DFT results

CrB-type MnB, B_i migration, path: the easiest by r²SCAN on a learned potential's paths → migration barrier 1.75 eV
Sc-Co-Ag-Zn compound ScCoAgZn [No. 44] by r²SCAN → density of states within about 0.4 eV of the Fermi energy 0.444 states/eV per atom, spin polarization near EF 12.83 %, max. Γ phonon freq. (computed cell) 252.7 1/cm, maximum local spin moment 1.611 Bohr magnetons
Cu2B2SeS3 [No. 5] by r²SCAN → optical permittivity ε_opt 8.08, lowest optical phonon frequency at Γ 90 1/cm, highest Γ-point phonon frequency including LO–TO splitting 669 1/cm
HgBe3S3Te [No. 160] by SevenNet-l3i5 (machine-learned potential) → GH 8.35 GPa, VRH-averaged elastic modulus E 21.90 GPa, C11 88.04 GPa, C12 38.01 GPa, C13 1.81 GPa, C33 9.53 GPa
Sb4Se3 [No. 166] by r²SCAN+rVV10 → N(EF) with SOC 0.07 per eV per atom
Zr-Co-Al compound Zr2CoAl3 [No. 166] by r²SCAN → bulk modulus K 125 GPa
1T-CrTe2 by r²SCAN+D3 (remark: the magnetic order is undecided) → net magnetic moment μ 0.85 μB per atom [lab value: saturation moment per atom 0.5667 μB]
strontium nickel antimonide (Sr2Ni3Sb4) [No. 115] by PET-OMat-S (machine-learned potential) → formation enthalpy -0.53 eV atom⁻¹
magnesium gallium aluminum oxide (MgGaAlO4) [No. 91], at 600 K by r²SCAN → median mean free path of heat-carrying phonons 87 nm, median vg (heat carriers) 5.2 km s⁻¹, median τ of heat-carrying phonons 13 ps
RbCsMgBrCl3 [I4mm], +1% biaxial strain in the (001) plane by HSE → calculated energy gap 5.71 eV
KSc(CO3)2 [R-3] by r²SCAN → in-plane (ab) electron effective mass 1.0 m_0, me*[001] 2.9 m_0
Lu2O2(O2) [No. 12], electron carriers by r²SCAN+SOC → Seebeck coefficient (1e+18 cm⁻³ doping, 600 K) -800 μV K⁻¹, Seebeck coefficient (1e+19 cm⁻³ doping, 600 K) -602 μV K⁻¹, Seebeck coefficient (1e+20 cm⁻³ doping, 600 K) -403 μV K⁻¹, Seebeck coefficient (1e+21 cm⁻³ doping, 600 K) -207 μV K⁻¹
Cs2PdF3Cl [No. 38] by r²SCAN → static dielectric constant 5.2
pyrochlore La2Hf2O7 [Fd-3m] by HSE → calculated energy gap 5.96 eV [lab value: La2Hf2O7 (Fd-3m): band gap 5.6 eV (film, photoconductivity)]
Ca-Rh-Zn compound CaRhZn [No. 74] by GGA-PBEsol → frequency of the lowest Γ-point optical mode (negative values denote imaginary frequencies) 102.3 1/cm, dimensionless electron–phonon coupling λel-ph 0.303, electronic MFP λe (T = 300 K) 7.241 nm
R-3c LaCuO3(01-12) on P63/mmc Zr2InN(0001) by r²SCAN+rVV10 → interfacial work of separation 9.44 J/m2, minimum interfacial distance 1.99 Å, contact potential difference Φ(film) − Φ(substrate) 1.93 eV
MgCdP2S6 [No. 5] by r²SCAN+rVV10 → mass per unit volume 3.05 g cm⁻³, E_hull (compound itself excluded from the hull) 0 meV per atom, crystal binding energy relative to isolated atoms 3.59 eV atom⁻¹
CaZnF4 [I41/a] by r²SCAN shifted to the HSE06 gap → refractive index n (λ → ∞) 1.47, optical permittivity ε_opt 2.17, index of refraction at 589 nm 1.48, birefringence in the long-wavelength limit 0.006, birefringence Δn at 589 nm 0.007, Abbe no. 97 [lab value: refractive index 1.455 (at 589 nm, along c)]
Ca-Mg-Al compound CaMgAl [No. 74] by r²SCAN → intermediate-to-maximum principal plasma frequency ratio 0.77, solar-weighted absorptance of a planar surface 30 %, daylight transmittance at a film thickness of 10 nm 33 %, plasmonic FOM (−Re ε/Im ε) at 633 nm 0.81, reflectance at 633 nm 70 %, reflectance difference between polarizations at 633 nm 11 points
C11H16N4O [No. 2] by r²SCAN+rVV10 → electric field gradient Vzz at O -16.7 ×10²¹ V/m², ηQ(O) 0.93, O quadrupolar coupling constant CQ (absolute value) 10.3 MHz, maximum oxygen nuclear quadrupole resonance (NQR) frequency 2.76 MHz
Ag3Mn(IO3)6 [No. 2] by r²SCAN → absolute difference between majority- and minority-spin VBM energies 0.12 eV, conduction band edge splitting ΔEc between spin channels 1.20 eV
Cs(NH3)OH [No. 12] by HSE → calculated Eg^dir 5.50 eV, calculated E_gap with SO coupling 5.49 eV
Hf2(CN2)N2 [No. 164], holes by r²SCAN+SOC → Seebeck coefficient (1e+18 cm⁻³ doping, 600 K) 706 μV K⁻¹, Seebeck coefficient (1e+19 cm⁻³ doping, 600 K) 508 μV K⁻¹, Seebeck coefficient (1e+20 cm⁻³ doping, 600 K) 310 μV K⁻¹, Seebeck coefficient (1e+21 cm⁻³ doping, 600 K) 128 μV K⁻¹
Cr(NH3)F3 [No. 39] by r²SCAN+U+rVV10 → net magnetic moment μ 0.00 μB per atom